First-principles data

Calculations on InB3Sb2As2 (space group Amm2) (-4.5% (001) biaxial strain, out-of-plane dimension fixed) with MACE-MPA-0 (machine-learned potential) (remark: without LO-TO splitting) yield an ω_max(Γ) of 522 cm⁻¹.

Calculations on SrCaAl4O8 (space group Imm2) with DFT (r2SCAN) (remark: without LO-TO splitting) yield an ω_max(Γ) of 916 cm⁻¹.

With DFT (r2SCAN), we obtain for PbZnVO4(OH) (space group Pnma) (remark: has imaginary modes; without LO-TO splitting) an ω_max(Γ) of 3405 cm⁻¹.

Calculations on red lead (space group Pbam) with DFT (r2SCAN) (remark: without LO-TO splitting) yield an ω_max(Γ) of 516 cm⁻¹. When Pb3O4 (minium, P42/mbc) is measured, the highest zone-centre phonon is 548 cm⁻¹ (powder, 295 K, micro-Raman).